[r2SCAN] Pb₂Au in #140: energy above hull = 0.0 meV/atom, cohesive energy = 3.10 eV/atom, states at Fermi level = 0.34 per eV per atom, unenhanced Sommerfeld coefficient = 2.40 mJ/(mol K²), density = 12.9 g/cm³, formation energy with spin-orbit coupling = -0.041 eV/atom; vs experiment: formation enthalpy -1.5 kcal/mol, or -0.0217 eV/atom (298 K)
[r2SCAN] Au₅CaGe₂ in #71: energy above hull = 66 meV/atom, cohesive energy = 3.64 eV/atom, states at Fermi level = 0.29 per eV per atom, unenhanced Sommerfeld coefficient = 5.44 mJ/(mol K²), density = 12.15 g/cm³, formation energy with spin-orbit coupling = -0.276 eV/atom
[r²SCAN+rVV10] CaSb₂ in #11: energy above hull = 0.0 meV/atom, cohesive energy = 3.33 eV/atom, states at Fermi level = 0.20 per eV per atom, unenhanced Sommerfeld coefficient = 1.41 mJ/(mol K²), density = 5.47 g/cm³, formation energy with spin-orbit coupling = -0.733 eV/atom; vs experiment: Sommerfeld coefficient 1.779 mJ/(mol K²) (from 0.55 to 4 K, by heat capacity, on a single crystal)
[r2SCAN] RhPt9Zn2 in P4/mmm: energy above hull = 0.0 meV/atom, cohesive energy = 5.22 eV/atom, states at Fermi level = 0.85 per eV per atom, unenhanced Sommerfeld coefficient = 24.1 mJ/(mol K²), density = 18.55 g/cm³, formation energy with spin-orbit coupling = -0.246 eV/atom
[r2SCAN] PdCa₃ in #62: isochoric heat capacity (50 K) = 44.0 J/(mol K), isochoric heat capacity (100 K) = 77.2 J/(mol K), isochoric heat capacity (200 K) = 93.2 J/(mol K), isochoric heat capacity (298 K) = 96.8 J/(mol K), isochoric heat capacity (600 K) = 98.8 J/(mol K), isochoric heat capacity (1000 K) = 99.6 J/(mol K)
[r²SCAN, harmonic, at constant volume] Be₂SiO₄ in #122: harmonic heat capacity at 298 K by r2SCAN = 94.5 J/(mol K); vs experiment: Be2SiO4 (phenakite, R-3): heat capacity 95.8 J/(mol K) (298 K)
[r2SCAN] Zn₂Au₄Ni in #139: energy above hull = 23 meV/atom, cohesive energy = 3.18 eV/atom, states at Fermi level = 0.22 per eV per atom, unenhanced Sommerfeld coefficient = 3.64 mJ/(mol K²), density = 14.11 g/cm³, formation energy with spin-orbit coupling = -0.154 eV/atom
[r²SCAN+rVV10] BiBaLi in #194: isochoric heat capacity (50 K) = 37.5 J/(mol K), isochoric heat capacity (100 K) = 53.7 J/(mol K), isochoric heat capacity (200 K) = 66.6 J/(mol K), isochoric heat capacity (298 K) = 70.8 J/(mol K), isochoric heat capacity (600 K) = 73.8 J/(mol K), isochoric heat capacity (1000 K) = 74.4 J/(mol K)
[PBEsol+DMFT] rutile NbO₂: electronic heat capacity coefficient γ = 4.245 mJ/(mol K²)
[PBEsol+DMFT] SnTi₄N₂O in #187, (112̄0) facet, t_film = 4.6 Å: electronic heat capacity coefficient γ = 20.456 mJ/(mol K²)
[r²SCAN+rVV10] Ga₄MnZnSe₈ in #5: isochoric heat capacity (50 K) = 115 J/(mol K), isochoric heat capacity (100 K) = 225 J/(mol K), isochoric heat capacity (200 K) = 307 J/(mol K), isochoric heat capacity (298 K) = 329 J/(mol K), isochoric heat capacity (600 K) = 344 J/(mol K), isochoric heat capacity (1000 K) = 347 J/(mol K)
[r2SCAN] Ni2Ga3: volume change on forming from the elements = -13.6 %, heat of formation = -206.0 kJ/mol, energy above competing phases = -20.0 kJ/mol